DFT results

HSE06 run on Ti2Ge [P-62m], (10-10) surface, 6.0 Å film finished: computed band gap = 0.00 eV
r²SCAN run on intermetallic Fe9Sn [No. 2] finished: computed band gap = 0.00 eV
r²SCANh run on indium(II) sulfide [No. 58], under +2.25% shear between [010] and [100] finished: computed band gap = 2.29 eV [lab value: unstrained InS (Pnnm): band gap 1.9 eV (single crystal, 300 K, optical measurements)]
v2-sregTM run on intermetallic Sc2IrGa [No. 225] finished: computed band gap = 0.00 eV
HSE06 run on C5H6CdCl3N3O2 [No. 15] finished: computed band gap = 3.37 eV
HSE06 run on gadolinium calcium oxoborate [No. 8] finished: computed band gap = 6.18 eV
HSEsol run on intermetallic AgPd2Zn [No. 225], lattice fixed to that of MgPd2Zn finished: computed band gap = 0.00 eV
r²SCAN run on intermetallic CrPd3Cu2 [No. 65] finished: computed band gap = 0.00 eV
HSE06 run on K4SSe [R-3m] finished: computed band gap = 3.07 eV
BEEF-vdW run on gamma-TiAl [P4/mmm] finished: computed band gap = 0.00 eV [lab value: TiAl (phase not stated): band gap 0 eV (metallic, no gap)]
HSE06 run on intermetallic MgSc2Ti [No. 65] finished: computed band gap = 0.00 eV
HSE06 run on Pu3Br3Cl5 [No. 189] finished: computed band gap = 0.16 eV
HSE06 run on zirconium dodecaboride [No. 225], -1% biaxial strain parallel to (001) finished: computed band gap = 0.00 eV [lab value: unstrained ZrB12 (Fm-3m): band gap 0 eV (a metal, no gap)]
HSE06 run on lithium strontium rhodium hydride LiSr4Rh3H12 [No. 229] finished: computed band gap = 0.00 eV
HSE06 run on InGaF4 [Cmcm] finished: computed band gap = 3.66 eV
r²SCAN run on palladium carbide Pd3C [No. 182] finished: computed band gap = 0.00 eV
HSE06 run on PdAuSb2 [P-3m1] finished: computed band gap = 0.00 eV
HSE06 run on ordered AgInTe0.5S1.5 [No. 5] finished: computed band gap = 1.32 eV
r²SCAN run on YLuH2O2S2 [Pm] finished: computed band gap = 3.06 eV
HSE06 run on intermetallic CoIr3 [No. 47] finished: computed band gap = 0.00 eV
r²SCAN run on intermetallic Ta4RhIr3 [No. 47] finished: computed band gap = 0.00 eV
r²SCAN run on double perovskite MoCaBa2O6 finished: computed band gap = 2.50 eV
HSE06 run on C11H8BrN3O3 [No. 4] finished: computed band gap = 3.19 eV
HSE06 run on ordered Au3In0.75Ga0.25 [No. 123] finished: computed band gap = 0.00 eV
HSE06 run on rubidium scandium chloride RbScCl4 [No. 60] finished: computed band gap = 5.60 eV
HISS run on cubic CaGeO3 perovskite [Pm-3m] finished: computed band gap = 4.12 eV
HSE06 run on ordered Mg0.2Hg0.8Se [No. 156] finished: computed band gap = 0.22 eV
HSE06 run on manganese gold selenide MnAuSe4 [No. 10], uud state finished: computed band gap = 0.00 eV
HSE06 run on Cd3HgZn4Se8 [R3m], at 3 GPa finished: computed band gap = 1.22 eV
HSE06 run on strontium gold silicide SrAu6Si [No. 166] finished: computed band gap = 0.00 eV
r²SCAN run on chromium monoarsenide [No. 194] finished: computed band gap = 0.00 eV [lab value: CrAs (Pnma): band gap 0 eV (a metal, no gap)]
rVV10 run on In2CdF4 [I4/mmm], +3.6% biaxial strain in the (001) plane, other dimensions held finished: computed band gap = 1.34 eV